Simulation summary

Sr2Pd3PtIn4 in P-4m2, no. 115
functional: r2SCAN meta-GGA
imaginary part of the dielectric constant due to interband transitions at 0.5 eV: 91
imaginary part of the dielectric constant due to interband transitions at 0.75 eV: 53
imaginary part of the dielectric constant due to interband transitions at 1 eV: 34
imaginary part of the dielectric constant due to interband transitions at 1.25 eV: 24
imaginary part of the dielectric constant due to interband transitions at 1.5 eV: 19
imaginary part of the dielectric constant due to interband transitions at 2 eV: 10

KSb5S8 in Pc, no. 7
functional: RPBE
remark: it relaxed far from the starting structure
average volume per atom: 38 Å^3/atom

antiperovskite Sr3PbO in Pm-3m, no. 221, electrons in the conduction band
functional: r2SCAN+SOC
remark: The undoped crystal's own electrons and holes change the coefficient by 10 μV/K or more up to 10¹⁹ per cm³ at 300 K, up to 10²⁰ at 600 K and up to 10²⁰ at 900 K, and the second set's often at heavier doping and lower temperature too. Those values, of which some even have their sign reversed, hang on the gap, and on giving electrons and holes the same relaxation time. r2SCAN usually makes a gap too narrow. HSE06 gives these bands a gap of 0.02 eV
(S²σ/τ)_max at T = 900 K subject to abs(S) ≥ 100 μV/K: 19 ×10¹⁰ W/(m K² s)

BaAgScTe3 in Cmcm
functional: r2SCANh
calculated Eg^dir: 1.43 eV
calculated energy gap including spin-orbit interaction: 0.95 eV
mass density: 6.03 g cm⁻³
energy relative to competing phases: 25 meV atom⁻¹

Hg2Ni2SF6 in Fd-3m, no. 227
functional: HSE06 hybrid DFT
highest Ni on-site moment magnitude within atom-centered spheres: 1.77 Bohr magnetons

ditungsten nitride in P6_3/mmc, no. 194
functional: Eliashberg theory (on r2SCAN's linear response, with PBEsol's spin-orbit correction)
linear specific heat coefficient γel (r2SCAN, incl. any SOC correction): 4.74 mJ/(mol K²)
anisotropic Eliashberg Tc: 1.6 K
electron-phonon coupling strength: 0.49
isotropic Eliashberg Tc (r2SCAN, SOC-corrected where applicable): 1.4 K
relative width of the superconducting gap distribution on the Fermi surface: 59 %
clean-limit London penetration depth (r2SCAN, with any spin-orbit correction): 50 nm

RbZn2(BO3)Cl2 in R32, no. 155, electrons in the conduction band
functional: r2SCAN+SOC
S (600 K, doping 1e+18 cm⁻³): -493 μV K⁻¹
S (600 K, doping 1e+19 cm⁻³): -298 μV K⁻¹
S (600 K, doping 1e+20 cm⁻³): -124 μV K⁻¹

gallium nitride (100) [F-43m] grown on titanium dioxide (100) [P4_2/mnm]
functional: r2SCAN+rVV10 with HSE06 band edges
valence band step from TiO2 to GaN: 0.235 eV
conduction band step from TiO2 to GaN: -0.135 eV
measured: the interface of GaN with TiO2: valence band offset 0.09 eV (GaN's edge is the higher, oxidised Ti film, XPS), conduction band offset 0.34 eV (GaN's edge is the higher, oxidised Ti film, XPS)

zinc aluminate spinel in Fd-3m, no. 227
functional: HSE06 hybrid DFT
calculated minimum direct band gap: 5.991 eV

BaTiO3 in P21/m
functional: r2SCAN meta-GGA
minimum titanium–oxygen bond distance d_min: 1.76 Å
minimum barium–oxygen bond distance d_min: 2.61 Å

MnZr4(PO4)6 in R-3
functional: r2SCAN+U
volume scaling exponent of the magnetic moment: 0.00
bulk modulus (K): 96.3 GPa

Ta4Nb4Ru in I4/mmm, no. 139
functional: PBEsol+SOC
ρa(300 K): 30 μΩ cm
ρ (I ∥ c) at 300 K: 14 μΩ cm

BaPd2In in Pmmn, no. 59
functional: r2SCAN meta-GGA
bulk resistivity times mean free path along the axis where the product is largest: 59.9 ×10⁻¹⁶ Ω m²

Y2WMoSi2C in Cm, no. 8
functional: r2SCAN meta-GGA
B0: 150 GPa

Gd3Y13O24 in C2, no. 5, (001)-oriented surface, Gd3YO6-terminated, with YO2 beneath, from the bulk band edges
functional: r2SCAN meta-GGA
E_vac − E_VBM: 4.8 eV

AgZnGa4 in P2/c
functional: r2SCAN meta-GGA
density of electronic states at εF: 0.32 per eV per atom

N2SeS2O2 in C2/c, no. 15, under 1.5 GPa pressure
functional: DD-RSH-CAM
calculated minimum direct band gap: 3.020 eV

ordered GaTeI0.5Cl0.5 in Cm, no. 8
functional: r2SCAN+rVV10
E above hull: 52 meV atom⁻¹
E_coh: 2.94 eV per atom
mass density: 4.52 g cm⁻³
formation energy with SOC: -0.624 eV per atom

calcite-type scandium orthoborate
functional: r2SCAN meta-GGA
mass density: 3.439 g cm⁻³
mean distance to the closest neighbouring atom: 1.527 Å
length of lattice vector a: 4.763 Å
lattice parameter c: 15.30 Å
average distance from Sc to its 6 nearest neighbors: 2.127 Å
measured: density 3.45 g/cm³ (calcite type), a = 4.748, c = 15.262 Å (diffraction)

MgO in Fm-3m, Li on Mg's site next to N on O's site
functional: HSE06 hybrid DFT
remark: shallow levels aren't counted
maximum stable charge: 3 e
minimum stable defect charge q: -2 e

NdNiB5O10 in P2_1/c, no. 14, (10-2)-oriented surface, O-terminated, with Nd beneath, from the bulk band edges
functional: r2SCAN+U
remark: 4f levels left out
E_vac − E_CBM: 2.1 eV

amorphous Hf2Si2O5N2, N vacancy, mean over sites
functional: HSE06 hybrid DFT
remark: this method missed its lab check in oxides; a learned potential made the glass; only 2 of 6 sites gave a value
vertical charge transition level above the VBM, charge +1 to 0: 4.45 eV
vertical transition level (+1 → 0), depth below the conduction band minimum: 0.01 eV

L21 TiMnCo2
functional: r2SCAN meta-GGA
L*: 79
a*: 1
yellowness (b*): -3
chroma C*: 3

Ba2Cd2AsSbF2 in P4mm, no. 99
functional: optB88-vdW
remark: doubtful: it includes the strain energy of another functional's geometry
formation enthalpy: -2.0 eV per atom